DFT results

Within r2SCAN, Ba3Au2 (space group #164) is found to have a nearest neighbours (Ba–Au) of 3.39 Å.
Within r2SCANh, In4S3 (space group #36) is found to have a net moment of 0.00 μB per atom.
Ti5Si (space group Cmmm) was studied in r2SCAN, where its plasma frequency equals 2.32 eV, its rms Fermi velocity equals 2.19 ×10⁵ m/s, its resistivity times mean free path equals 21.7 ×10⁻¹⁶ Ω m², its lowest plasma frequency equals 1.69 eV, its highest plasma frequency equals 2.70 eV and its resistivity times mean free path along best axis equals 17.1 ×10⁻¹⁶ Ω m².
Within r2SCAN, BaPdSi (space group #14) is found to have an interband ε2 (0.5 eV) of 36, an interband ε2 (0.75 eV) of 31, an interband ε2 (1 eV) of 25, an interband ε2 (1.25 eV) of 21, an interband ε2 (1.5 eV) of 20 and an interband ε2 (2 eV) of 11.
Within r2SCAN, MnCo3Ga2 (space group #65) is found to have a bulk modulus of 169 GPa.
A fluorine substitutional on oxygen in Cu2ScGaO4 (space group #164) (site 2d at 1/3 2/3 0.09, in the growth that favours it most) was studied in r2SCAN with HSE06 band edges, where its formation energy with Fermi level in mid gap equals 1.74 eV.
Within r2SCAN+rVV10, NaAg2IrCl8 (space group #10) is found to have a plasma frequency of 0.80 eV, a rms Fermi velocity of 1.05 ×10⁵ m/s, a resistivity times mean free path of 90.6 ×10⁻¹⁶ Ω m², a lowest plasma frequency of 0.74 eV, a highest plasma frequency of 0.91 eV and a resistivity times mean free path along best axis of 70.4 ×10⁻¹⁶ Ω m².
HfPd5 (space group #65) was studied in HSE06, where its calculated band gap equals 0.00 eV.
GaTe (space group R-3m) was studied in rVV10 (remark: without LO-TO splitting), where its top optical phonon equals 266 cm⁻¹. In experiments on GaTe (monoclinic layered, C2/m), the highest zone-centre phonon is 283 cm⁻¹ (single crystal, 300 K, micro-Raman).
Within r2SCAN+U, CuCd3Os4O14 (space group #5) is found to have a net moment of 0.00 μB per atom.
Within r2SCAN, La2Pd5Au5 (space group #47) is found to have a permittivity at 633 nm (ε1) of -5.0 and a permittivity at 633 nm (ε2) of 22.
Within r2SCAN, Y2ScZnO (space group P4/mmm) is found to have a states at the Fermi level per eV per atom of its element (Y 4d) of 0.61, a states at the Fermi level per eV per atom of its element (Sc 3d) of 0.83, a states at the Fermi level per eV per atom of its element (Zn 3d) of 0.015 and a states at the Fermi level per eV per atom of its element (O 2p) of 0.023.
Within PBEsol, SrO2 (space group #71) (-1% uniaxial strain along [100]) is found to have a lowest optical phonon at the zone centre (negative if imaginary) of 189.1 cm⁻¹.
A phosphorus substitutional on lanthanum in amorphous LaSiO (atomic ratio La:Si:O = 18.2:18.2:63.6) (mean over sites) was studied in HSE06 (remark: this method missed its lab check; a learned potential made the glass; often inside a band), where its vertical level above valence band (charge +1 to +2) equals 0.00 eV and its vertical level below conduction band (charge +1 to +2) equals 5.84 eV.
PbGa2Br4 (space group #65) was studied in r2SCAN+rVV10, where its energy of formation equals -0.69 eV per atom.
ZnMnP2O7 (space group P-1) was studied in r2SCAN+U, where its mean Bader charge (Zn) equals 1.48 e, its mean Bader charge (Mn) equals 1.61 e, its mean Bader charge (P) equals 3.90 e and its mean Bader charge (O) equals -1.55 e.
Within optB86b-vdW, Si2ON2 (space group Cmc21) is found to have an energy of formation of -1.73 eV per atom. Measurements on it find a formation enthalpy of -887.5 kJ/mol (sinoite, 298.15 K).
WRe2C2 (space group #194) was studied in r2SCAN, with independent particles, where its film's extinction coefficient k at 365 nm equals 2.79 and its film's refractive index n at 365 nm equals 4.32.
Within r2SCAN, Ag2SbAsSe4 (space group Imma) is found to have a states at the Fermi level of 0.084 per eV per atom.
Within r2SCAN, Gd3N2S (space group #164) is found to have an electrons per atom (filled shells, Gd 5d) of 1.6, a band centre from the Fermi level (filled shells, Gd 5d) of -3.51 eV, an electrons per atom (filled shells, Gd 4f) of 7.1, a band centre from the Fermi level (filled shells, Gd 4f) of -5.32 eV, an electrons per atom (filled shells, N 2p) of 4.1 and a band centre from the Fermi level (filled shells, N 2p) of -3.45 eV.
AgMnSnSe4 (space group #74) was studied in HSE06, where its density of states within about 0.4 eV of the Fermi level equals 0.205 states/eV per atom, its spin polarisation near the Fermi level equals 93.52 % and its largest spin moment on one atom equals 4.309 μB.
Within HSE06, Tl2InMoF6 (space group #59) is found to have a calculated band gap of 2.79 eV.
Within HSE06, the (100) facet of ZrCuSiAs-type LaMnAsO (outermost layer LaMnAsO, subsurface LaMnAsO, from the bulk band edges) is found to have a surface electron affinity of 2.29 eV.
Within r2SCAN+rVV10, C15H13ClN2O2 (space group #9) is found to have a calculated least direct gap of 2.56 eV.